We ran r²SCAN + spin-orbit coupling on Mg2CdZn2Te5 (I-4m2) and found that its S (undoped, 900 K) is -657 μV/K.
When a LaYO₃(001) [Pnma]/ZrO₂(110) [Fm-3m] stack is calculated with r²SCAN+rVV10, the interfacial work of separation is 2.50 J/m2, the shortest interfacial contact distance is 2.05 Å and the interface dipole barrier is -1.23 eV.
When Ba2 O6 Sb1 Sc1 (Fm-3m) (T = 600 K) is calculated with r2SCAN, the median phonon mean free path for heat conduction is 29 nm, the median speed of heat-carrying phonons is 3.2 km/s and the median phonon lifetime (heat-carrying modes) is 6.5 ps.
When L10 NbIr (+1% uniaxial strain parallel to [001]) is calculated with SCAN, the volume is 16 Å³/atom. Experimentally, unstrained NbIr (P4/mmm) has a volume of 15.67 Å³/atom (diffraction).
When La2RuAg (P21/m) is calculated with PET-OMat-S (machine-learned potential), the bulk modulus B is 45 GPa.
We ran r²SCAN+rVV10 on a random alloy of InₓGa₁₋ₓAs (x = 0.489) (F-43m) and found that its ΔE_mix is 18.1 meV/atom, its regular solution parameter Ω is 0.145 eV per shared site, its D_calc is 5.51 g/cc and its relative volume deviation from Vegard's law is -0.1 %.
We ran r2SCAN on Am1 H1 K1 O10 P3 (P-1) and found that its hydrogen 1s occupation number per atom is 0.3, its centre of gravity of the occupied H 1s states with respect to the top of the valence band is -8.91 eV, its phosphorus 3p occupation number per atom is 1.0, its centre of gravity of the occupied P 3p states with respect to the top of the valence band is -6.88 eV, its oxygen 2p occupation number per atom is 4.9 and its centre of gravity of the occupied O 2p states with respect to the top of the valence band is -4.58 eV.
When a substitutional manganese impurity at the molybdenum site (next to 2 Mo and 6 Ta) in Mo2 Ta1 (P-3m1) (substituted fraction x = 1/24) is calculated with r2SCAN, the mean density of states in a window of roughly ±0.4 eV centred on EF is 0.531 states/eV per atom.
When Al3 Y2 (Fdd2) is calculated with r2SCAN, the volume is 23 Å³/atom.
When Fe2 O24 P6 Ti3 V1 (P1) is calculated with r²SCAN+U, the spacing between the uppermost valence band and the next one of like spin is 0.85 eV and the E_VBM − E_VBM(opposite spin) is 2.51 eV.
When Al1 In1 La2 O6 (P2₁/c) is calculated with r2SCAN, the minimum optical phonon frequency ω_min at the Γ point (imaginary modes negative) is 88.26 cm⁻¹, the average high-frequency dielectric constant is 4.382 and the mean long-wavelength refractive index is 2.093.
When Be1 S2 Zn1 (Pmn2₁) is calculated with r2SCAN, the bulk modulus B is 86 GPa.
When electrons in Rh3 Si2 Y1 (P6/mmm) is calculated with r²SCAN + spin-orbit coupling (remark: The undoped crystal's own electrons and holes change the coefficient by 10 μV/K or more up to 10²¹ per cm³ at 300 K, up to 10²¹ at 600 K and up to 10²¹ at 900 K, and the second set's often at heavier doping and lower temperature too. Those values hang on the overlap, and on giving electrons and holes the same relaxation time. HSE06 gives these bands no gap), the max. power factor/τ (T = 300 K) is 1.6 ×10¹⁰ W/(m K² s), the max. power factor/τ (T = 600 K) is 3.7 ×10¹⁰ W/(m K² s) and the max. power factor/τ (T = 900 K) is 4.8 ×10¹⁰ W/(m K² s).
We ran r2SCAN on Co3 Fe2 Pt3 (Pmmm) and found that its volume is 13 Å³/atom.
When Mo2CdC (R3m) (on the lattice of Mo2GaC) is calculated with GAM, the mean density of states in a window of roughly ±0.2 eV centred on EF is 0.674 states/eV per atom and the ⟨vF⟩ is 3.489 10⁵ m/s.
When Ga1 Sb1 (P4/nmm) is calculated with r²SCAN+rVV10, the area-normalized exfoliation energy is 24.5 meV/Å² and the non-dispersion part of the exfoliation energy is 8.5 meV/Å².
When a (110) slab of zircon-type ScAsO₄ (terminated by 2 O over ScAs) is calculated with r2SCAN, the surface energy per unit area is 1.0 J/m2.
We ran r²SCAN + spin-orbit coupling on holes in S1 Sb2 Te2 (R-3m) (remark: The undoped crystal's own electrons and holes change the coefficient by 10 μV/K or more up to 10¹⁸ per cm³ at 300 K, up to 10¹⁹ at 600 K and up to 10¹⁹ at 900 K, and the second set's often at heavier doping and lower temperature too. Those values hang on the gap, and on giving electrons and holes the same relaxation time. r2SCAN usually makes a gap too narrow. HSE06 gives these bands a gap of 0.15 eV) and found that its S (600 K, doping 1e+18 cm⁻³) is 62 μV/K, its S (600 K, doping 1e+19 cm⁻³) is 227 μV/K, its S (600 K, doping 1e+20 cm⁻³) is 188 μV/K and its S (600 K, doping 1e+21 cm⁻³) is 85 μV/K.
We ran HSE06 + spin-orbit coupling on holes in trirutile ZnTa₂O₆ and found that its max. power factor/τ (T = 300 K) is 5.7 ×10¹⁰ W/(m K² s), its max. power factor/τ (T = 600 K) is 20 ×10¹⁰ W/(m K² s) and its max. power factor/τ (T = 900 K) is 34 ×10¹⁰ W/(m K² s).
When Eu1 Mn2 P2 (P-3m1) is calculated with r2SCAN, the unscreened intraband plasma energy is 1.49 eV, the minimum unscreened plasma energy over polarizations is 0.43 eV, the lowest-energy plasmon is 16.18 eV, the solar absorptance of an opaque sample is 66 %, the visible transmittance T_vis at a film thickness of 10 nm is 44 % and the hyperbolic bandwidth is 0.00 eV.
We ran r2SCAN on Au1 Cs1 Se1 (Cmcm) and found that its formation enthalpy is -0.9 eV per atom.
When Li1 Mg1 O6 Sb1 Ti1 (R3) is calculated with r2SCAN, the D_calc is 4.60 g/cc and the atomization energy per atom is 5.27 eV per atom.
When C substituting for O in Ba4In2O (P21/m) (1 in 4) is calculated with r2SCAN, the cell length a is 8.470 Å, the unit-cell edge length b is 7.541 Å, the c is 9.300 Å, the ⟨dNN⟩ (dopant site, 4-fold coordination) is 2.559 Å and the relative change in volume per atom is 0.521 %.
We ran r²SCAN+rVV10 on Mo0.5W0.5S2 on PtTeSe and found that its interlayer adhesion energy is 16.11 meV/Å², its interface spacing is 3.387 Å and its interfacial dipole step ΔV is -0.035 eV.
When K₂NaH₂IO₆·4H₂O (P-1) is calculated with r²SCAN+rVV10, the E_above_hull is 0.0 meV/atom, the atomization energy per atom is 3.53 eV per atom, the D_calc is 2.76 g/cc and the energy of formation including the spin-orbit interaction is -1.185 eV per atom.
When H1 Sb1 Sr1 (P2₁/m) is calculated with HSE06, the volume is 26 Å³/atom.
When Np1 Rb2 S4 Sr1 (P2/m) is calculated with r²SCAN+rVV10 shifted to the HSE06 gap, the theoretical excess of the optical onset over the energy gap is 0.37 eV, the energy at which direct absorption first reaches 10 per micrometre is 3.26 eV, the direct absorption coefficient at 589 nm is 0.00 per μm and the limiting efficiency of a 0.5-micrometre-thick solar cell based on the direct absorption spectrum is 6.8 %.
When InAsO4 (I41/amd) is calculated with PBEsol, the minimum optical phonon frequency ω_min at the Γ point (imaginary modes negative) is 55.97 cm⁻¹, the average high-frequency dielectric constant is 4.144, the average linear thermal expansion coefficient at 300 K is 5.284 ×10⁻⁶ K⁻¹, the linear thermal expansion coefficient perpendicular to the c axis at 300 K is 6.696 ×10⁻⁶ K⁻¹, the CTE ∥ c at 300 K is 2.459 ×10⁻⁶ K⁻¹ and the Grüneisen parameter at 300 K is 0.821.
We ran r²SCAN+rVV10 on Ba2FeTaO6 (P4/mmm) (-1.6% biaxial strain in the (001) plane) (remark: not the ground state) and found that its magnetic moment per atom is 0.5 μ_B/atom.
We ran MACE-MPA-0 (machine-learned potential) on Co1 Ru2 Si1 (F-43m) (same cell size and shape as Fe₂CoSi) and found that its elastic stiffness c11 is 391.8 GPa, its elastic stiffness c12 is 499.2 GPa and its elastic stiffness c44 is 136.9 GPa.
When Co3 Rh4 (I4/mmm) is calculated with r2SCAN, the imaginary part of the interband dielectric function at 3 eV is 17 and the imaginary part of the interband dielectric function at 5 eV is 5.2.
We ran r²SCAN+rVV10 on Cu1 Ga1 Hg2 Se4 (I-4) and found that its Vzz at the Cu nucleus is -0.64 ×10²¹ V/m², its Cu quadrupolar asymmetry parameter ηQ is 0.00, its magnitude of the Cu quadrupole coupling constant is 3.38 MHz, its highest Cu NQR frequency is 1.69 MHz, its Vzz at the Ga nucleus is -0.60 ×10²¹ V/m² and its Ga quadrupolar asymmetry parameter ηQ is 0.00.